* PbTiO3 (lead titanium oxide) (P21/m): r²SCAN with spin–orbit coupling valence-band spin splitting Δv 0.00 meV, valence-band spin-splitting coefficient α 0.00 eV Å, SOC-induced conduction-band spin splitting 0.00 meV, SOC-induced spin-splitting parameter α (conduction band) 0.00 eV Å
* PbZnO3 (lead zinc oxide) (R-3): DFT-r2SCAN volume 12.3 Å³ per atom
* (001) Cu(SCN)2 surface (P-1), sites: 1: the study of adsorption in the RPA (on RPBE's orbitals and r²SCAN+rVV10's structures) RPA adsorption energy of CO -0.09 eV
* La3CoO6 (lanthanum cobalt oxide) (Cmc21): r²SCAN+U shifted to the HSE06 gap refractive index along the a axis at 589 nm 2.01, RI at 589 nm (along b) 2.07, refractive index along the c axis at 589 nm 2.11
* Si(001)/Pt2Si(001) heterointerface with B atoms occupying Si sites, 1.69×10¹⁴ per cm²: DFT-r2SCAN (remark: the contact is strongly strained; an idealized interface; this method failed its lab check) total energy with the impurity replacing Si in the interior of Si minus that with it at the main interface site 0.42 eV, ΔE (substituting for Si in Si atomic layer 7, with respect to the main interfacial site) 0.30 eV, energy for Si-site substitution in the third atomic layer of Si with respect to the main interfacial site 0.06 eV, ΔE (substituting for Si in Si atomic layer 2, relative to the main interface site) 0.07 eV, energy on the substitutional site in the first atomic layer of Si relative to the main interface site 0.00 eV, dopant energy on the Si sublattice deep inside Pt2Si, relative to the primary interface site 1.27 eV
* RbAlO2 (Fd-3m): DFT-r2SCAN band gap pressure coefficient 55.7 meV/GPa, calculated slope of Eg versus the natural logarithm of volume -5.62 eV, calculated hydrostatic deformation potential of the lowest direct gap (dE/d ln V) -5.63 eV, bulk modulus 101 GPa
* intermetallic Ir2CoAl3 (P4/mmm): LAK DOS within ~0.2 eV of EF 0.176 states/eV per atom, spin polarization near the Fermi level 31.77 %, maximum site-projected spin moment 0.855 Bohr magnetons
* Ba4Nb14O23 (barium niobium oxide) (Cmmm): DFT-PBEsol plasma frequency 2.2 eV, ⟨v_F²⟩^(1/2) 0.37 ×10⁶ m/s, ω_log 26 meV, Allen–Dynes root-mean-square phonon frequency ω2 34 meV, Eliashberg function moment 2∫ω α²F(ω) dω 390 meV², phonon energy ħω where cumulative λ(ω) reaches λ/2 27 meV
* triclinic CuWO4, at 6 GPa: DFT-r2SCAN (remark: doubtful: the cell's symmetry or starting geometry may have kept it from a lower structure) volume 10.4 Å³ per atom; vs experiment: CuWO4 (P-1) at ambient pressure: volume 11.10 Å³/atom (diffraction)
* BaSc2Si3O10 (P21/m): DFT-r2SCAN (remark: without LO-TO splitting) highest-frequency Γ mode without LO–TO splitting 1086 cm^-1
* BaZnOTe (P63mc), p-type conduction: r²SCAN with spin–orbit coupling (PF/τ)_max (300 K) 5.0 ×10¹⁰ W/(m K² s), (PF/τ)_max (600 K) 11 ×10¹⁰ W/(m K² s), (PF/τ)_max (900 K) 18 ×10¹⁰ W/(m K² s)
* Heusler YbPd2Sn: DFT-r2SCAN elastic stiffness constant C11 145 GPa, elastic stiffness constant C12 93.5 GPa, elastic stiffness constant C44 35.9 GPa
* MgZn3Ga (P21/m): DFT-r2SCAN free-carrier plasma energy without interband screening 5.49 eV, lowest of the three principal unscreened plasma energies 4.76 eV, lowest bulk plasmon energy 12.71 eV, −ε1/ε2 at 633 nm 0.48, percentage of solar radiation absorbed by an opaque slab 25 %, daylight transmission at 10 nm thickness 8 %
* TaRhAu2 (P4/mmm): DFT (LDA) enthalpy of formation -0.02 eV per atom
* NaGeP (P63mc): evGW0@r²SCAN calculated energy band gap 1.39 eV
* BaBiBr (P21/m): r²SCAN+rVV10 enthalpy of formation -1.71 eV per atom
* intermetallic Ca2Rh3Pt (R-3m), substitutional magnesium impurity at the calcium site, 1 in 8: DFT-r2SCAN substitutional energy 0.84 eV
* alpha-Si3N4 (P31c), Al on Si's site, site 6c at 0.09 0.83 0.29: DFT-HSE06 (remark: further charges may be stable) zero-phonon line energy E_ZPL for capture of an electron by the defect with charge 0 5.39 eV, lattice relaxation energy for electron capture by the 0 charge state 0.84 eV, mean phonon energy of the q → q − 1 electron-capture transition with q = 0 89 meV, lower bound on the Huang–Rhys factor S for electron capture in charge state 0 9.5, classical electron capture barrier for charge state 0 6.14 eV, emission peak energy for radiative electron capture in charge state 0 4.55 eV
* Y16Al15CrO48 (yttrium aluminum chromium oxide) (P-1), (011) face: DFT-r2SCAN specific surface energy 1.72 J m⁻²
* V2AlC MAX phase (P63/mmc), Cr substituting for V, 1 in 16: DFT-r2SCAN a 2.882 Å, lattice constant c 13.07 Å, mean dopant–neighbour distance over the 3 closest atoms 1.982 Å, relative change in volume per atom -0.435 %
* GdAgOSe (P4/nmm): SevenNet-0 (machine-learned potential) enthalpy of formation -1.95 eV per atom
* skutterudite Ge3Ir2S3, vacant sulfur site, site 18f at 0.03 0.19 0.83: r²SCAN with HSE06 band edges (remark: further charges may be stable) acceptor ionization energy (0/1−) 1.27 eV, transition level ε(0/1−) measured down from the CBM 0.32 eV
* intermetallic Sr6Rh2Pd (P-31m): DFT-r2SCAN average Sr Bader charge 1.13 e, average Rh Bader charge -2.30 e, average Pd Bader charge -2.20 e
* RbSrMnCl5 (rubidium strontium manganese chloride) (C2/c): DFT-HSE06 calculated Eg (direct) 5.57 eV
* Co3Si (cobalt silicide) (P63/mmc): DFT-r2SCAN minimum anti-site pair energy 0.07 eV
* NiSi2 (nickel silicide) (Fm-3m), isolated Ge impurity: DFT-r2SCAN (remark: it replaces Si; with a chemical potential of -0.1 eV for the replaced atom) heat of solution with respect to the pure elemental solute 0.44 eV
* BaAcGa3O7 (barium actinium gallium oxide) (Cmm2): DFT-r2SCAN average volume of barium atoms by Bader partitioning 24.1 Å³, average volume of gallium atoms by Bader partitioning 9.1 Å³, average volume of actinium atoms by Bader partitioning 22.2 Å³, average volume of oxygen atoms by Bader partitioning 16.0 Å³
* Ca5PtAg4 (P4/mmm): DFT-r2SCAN (remark: metallic, and in good metals electrons carry most of the heat) Pugh ratio (K/G) 2.26, vl 3.59 km/s, transverse acoustic velocity 1.89 km/s, mean sound velocity vm 2.12 km/s, Debye temperature θD 218 K, κL,min 0.49 W m-1 K-1
* Zn7Al (I4/mmm): DFT-r2SCAN imaginary part of the interband dielectric function at 0.5 eV 156, imaginary part of the interband dielectric function at 0.75 eV 36, imaginary part of the interband dielectric function at 1 eV 14, imaginary part of the interband dielectric function at 1.25 eV 7.4, imaginary part of the interband dielectric function at 1.5 eV 4.6, imaginary part of the interband dielectric function at 2 eV 2.7
* double perovskite Y2CoMnO6, neutral vacant cobalt site, Co-rich: r²SCAN+U change in total magnetic moment -1 Bohr magnetons
* Ca3C3Se (P3m1): DFT-r2SCAN E_hull 133 meV per atom, cohesion energy 5.25 eV per atom, theoretical density 2.69 g/cc
* intermetallic CaNi2In3 (Cmcm): DFT-r2SCAN plasma energy 3.97 eV, rms Fermi velocity ⟨v_F²⟩^(1/2) 5.16 ×10⁵ m/s, product of electrical resistivity ρ and carrier mean free path λ 17.5 ×10⁻¹⁶ Ω m², ħω_p,min 3.03 eV, Drude plasma energy (maximum over directions) 4.50 eV, ρλ along the most favorable axis 14.7 ×10⁻¹⁶ Ω m²